Reported measurements

[measured] La2Co2Se2O3 (I4/mmm, 18 atoms per cell, 295 K, powder X-ray diffraction): volume of the conventional unit cell = 305.3 Å³, or 16.96 Å³ per atom
[measured] MnNiSb (F-43m, 12 atoms per cell, diffraction): volume of the conventional unit cell = 205.9 Å³, or 17.16 Å³ per atom
[measured] Sr3(PO4)2 (R-3m, hexagonal axes, Z = 3): volume of the conventional unit cell = 497.9 Å³, or 12.77 Å³ per atom
[measured] NaFe3H6S2O14 (R-3m, hexagonal axes, Z = 3, 220 K, diffraction): volume of the conventional unit cell = 765.3 Å³, or 9.81 Å³ per atom